With r²SCAN, we obtain for Li2Cs2GeO4 (space group No. 2) a volume of 16.7 Å³/atom. When Li2Cs2GeO4 (P-1) is measured, the volume is 16.72 Å³/atom (diffraction).

Calculations on Ni4Sc3Ge2Si2 (space group No. 71) with r²SCAN yield a volume of 14.4 Å³/atom.

With r2SCAN+U, we obtain for Hf3V4O16 (space group P-1) (no spin) a volume of 11.1 Å³/atom.

Calculations on K2Pb(SO4)2 (space group R-3m) with r²SCAN yield a volume of 14.0 Å³/atom. Experimentally, it has a volume of 14.00 Å³/atom (diffraction).

Calculations on RbKS2 (space group P-62m) with r2SCAN+rVV10 yield a volume of 31.9 Å³/atom.

With r²SCAN, we obtain for CuYGeSe3 (space group No. 63) a volume of 23.5 Å³/atom.

Calculations on Hf3GeO8 (space group No. 12) with GGA-PBEsol yield a volume of 11.7 Å³/atom.

Calculations on Ta2Co (space group I4/mcm) with PET-MAD-S 1.6 (machine-learned potential) yield a volume of 15.3 Å³/atom. In experiments on it, the volume is 15.49 Å³/atom (diffraction).

Calculations on CaAl2ZrO6 (space group P4/mmm) with MACE-MPA-0 (machine-learned potential) yield a volume of 10.0 Å³/atom.

Calculations on CrAg2S2F (space group No. 164) with r²SCAN yield a volume of 16.4 Å³/atom.

Calculations on KTlPu2Br8 (space group P2/m) with r2SCAN+rVV10 yield a volume of 37.4 Å³/atom.

Calculations on GeIrO4 (space group No. 14) with HSE yield a volume of 9.9 Å³/atom.

Calculations on InSbS3 (space group No. 62) with r2SCAN+rVV10 yield a volume of 23.7 Å³/atom.

With r²SCAN, we obtain for Ti2ZnTe4 (space group No. 8) a volume of 27.4 Å³/atom.

Calculations on K5HCl4 (space group Immm) with r2SCAN+rVV10 yield a volume of 29.1 Å³/atom.

With LDA, we obtain for SnAuAgPd3 (space group No. 6) a volume of 15.7 Å³/atom.